| Formula | Symmetry | Case | expt. | Theory | Remark | Result |
|---|---|---|---|---|---|---|
| Zr5InS8 | C2/m, no. 12 | - | - | r²SCAN | - | electronic DOS at the Fermi energy 0.54 per eV per atom |
| NaScB2O5 | P21/c | - | - | r²SCAN | - | E_above_hull 0.0 meV/atom; cohesive energy Ec 6.44 eV per atom; density 2.86 g/cm³ |
| Al2Th | P6/mmm, no. 191 | - | - | r²SCAN | - | imaginary dielectric function ε2 (interband only) at 3 eV 15; imaginary dielectric function ε2 (interband only) at 5 eV 11 |
| Au2Pd8Te (1 0 0) surface | C2/m, no. 12 | 20.6 Å thin film | - | PET-MAD-S 1.6 (machine-learned potential) | - | surface energy 1.56 J/m^2 |
| ordered ZnGa0.8Al0.2 | Pmmn, no. 59 | - | - | r²SCAN | - | hyperbolic bandwidth 0.00 eV; average interband contribution to Im(ε) in the 800–2500 nm range 114 |
| Li4O | R-3m | - | - | r²SCAN | - | computed bandgap 0.00 eV |
| V2Ti | I4/mmm, no. 139 | - | - | r²SCAN | - | electronic DOS at the Fermi energy 1.02 per eV per atom |
| InMg2AgS4 | Cm, no. 8 | - | - | r²SCAN | - | formation energy -1.09 eV per atom |
| Sn2Na2S3 | Cm, no. 8 | - | - | r2SCAN+rVV10 | - | density of states effective mass of holes 1.5 m0; NV (300 K) 4.4e+19 cm⁻³; splitting of the top two valence bands 1.08 eV |
| YCoNi2Ga4 | R-3m | - | - | r²SCAN | - | formation energy -0.45 eV per atom |
| Y2Ca2Se5 | R-3m, no. 166 | - | - | r2SCAN+rVV10 | - | density 4.42 g/cm³; cohesive energy Ec 5.17 eV per atom |
| Al2BaAs2 | P21/c, no. 14 | neutral missing As atom, 4e (0.29, 0.12, 0.96), As-rich environment | - | r2SCAN+rVV10 | - | formation energy without structural relaxation 3.51 eV; total magnetic moment change ΔM 1 μB |
| Fe2CuIO6 | R3, no. 146 | - | - | r²SCAN | not the ground state; doubtful | effective mass of electrons 2.39 m0 |
| CuBS2 | Pmc21, no. 26 | - | CuBS2 (I-42d): band gap = 3.61 eV (powder, UV-Vis diffuse reflectance) | HSE | - | computed Eg^dir 2.46 eV |
| MnF2 (100) on a hexagonal BN (0001) substrate | - | - | - | r2SCAN+rVV10 with HSE06 band edges | - | VBM of MnF2 relative to BN -0.87 eV; CBM of MnF2 relative to BN -1.56 eV |
| C2H3N | Cmc21, no. 36 | - | - | r2SCAN+rVV10 | - | splitting of the top two valence bands 0.02 eV |
| V3Te2Se2 | C2/m, no. 12 | - | - | r²SCAN | - | second-order elastic constant C11 133 GPa; second-order elastic constant C12 47.1 GPa; second-order elastic constant C13 23.1 GPa; second-order elastic constant C22 105 GPa; second-order elastic constant C23 26.0 GPa; second-order elastic constant C33 107 GPa |
| antiperovskite SnCa3O | Pm-3m, no. 221 | uniaxial strain ∥ [111]: -1.5% | - | r²SCAN | doubtful | lowest optical phonon frequency at Γ (imaginary shown as negative) 96.57 cm-1 |
| Pu2LaO6 | Cm, no. 8 | - | - | r2SCAN+U | - | mean atoms-in-molecules (AIM) basin volume for La 17.1 Å^3; mean atoms-in-molecules (AIM) basin volume for Pu 15.1 Å^3; mean atoms-in-molecules (AIM) basin volume for O 12.6 Å^3 |
| ScInS2 | R3m | - | - | r²SCAN | - | powder d_eff 30.7 pm/V; largest second-harmonic generation d coefficient for all-parallel polarisations 64.8 pm/V; Miller's rule coefficient Δ 0.042 pm/V |
| Rh2HfSc | Fm-3m, no. 225 | - | - | r²SCAN | - | formation energy -0.99 eV per atom |
| ZrOs contact on GaP (100) | - | - | - | r²SCAN | - | γ_int 0.47 J/m^2 |
| Sn2InBi3Se8 | C2/m, no. 12 | substitutional N on the Se site, on the 4i (0.34, 0, 0.32) site | - | HSE | - | E(0/−) - E_VBM 0.00 eV; E_CBM - E(0/−) 0.65 eV |
| PdRh4Hf5 | P4/mmm, no. 123 | - | - | r²SCAN | - | imaginary dielectric function ε2 (interband only) at 0.5 eV 88; imaginary dielectric function ε2 (interband only) at 0.75 eV 44; imaginary dielectric function ε2 (interband only) at 1 eV 18; imaginary dielectric function ε2 (interband only) at 1.25 eV 12; imaginary dielectric function ε2 (interband only) at 1.5 eV 11; imaginary dielectric function ε2 (interband only) at 2 eV 6.7 |
| half-Heusler NiTbSb | F-43m, no. 216 | - | - | r²SCAN | 4f levels left out | hydrostatic pressure coefficient of the energy gap 6.4 meV/GPa; computed change in band gap per unit volumetric strain -0.63 eV; computed derivative of the smallest direct gap with respect to ln V -1.73 eV; K 99.4 GPa |
| a-SiO2-ZrO2-B2O3 (24.9 mol% ZrO2 and 8.1 mol% B2O3, balance SiO2) | - | - | - | r2SCAN+rVV10 | a learned potential made the glass; the cells have voids | compressional wave velocity 5.17 km/s; transverse sound velocity 3.05 km/s |
| In3Pd12Ta | P4/mmm, no. 123 | - | - | r²SCAN | - | electronic DOS at the Fermi energy 0.34 per eV per atom |
| CaS3 | Aea2, no. 41 | - | - | PBEsol+D3 | - | reciprocal of the direction-averaged inverse hole effective mass 0.586 m0 |
| SnKCsI4 | I4mm, no. 107 | - | - | r2SCAN+rVV10 | - | density of states effective mass for electrons 0.79 m0; Nc at 300 K 1.8e+19 cm⁻³; gap to the next-higher conduction band 0.00 eV; hole effective mass 0.13 m0; density of states effective mass of holes 0.52 m0; NV (300 K) 9.4e+18 cm⁻³ |
| Au3Ba10I17 | P21/m, no. 11 | compare: mixture | - | LDA | - | volume in the local-density approximation 37.14 Å³ per atom; E_f (LDA) -1.632 eV per atom |
| CuPtRhMg3Y3 | P-6, no. 174 | - | - | r²SCAN | - | intensity reflection coefficient at 450 nm 54 %; intensity reflection coefficient at 550 nm 59 %; intensity reflection coefficient at 633 nm 61 %; intensity reflection coefficient at 650 nm 61 % |
| Al4ZrGeS10 | Amm2 | -1% biaxial strain in the (100) plane | - | PET-OMAD-S (machine-learned potential) | - | mean atomic volume 20.2 Å³ per atom |